According to r²SCAN, Li3AlF6 [C2] has an energy of formation of -3.44 eV/atom. As measured, Li3AlF6 (C2/c) has a formation enthalpy of -3384 kJ/mol (298 K, NIST-JANAF thermochemical tables).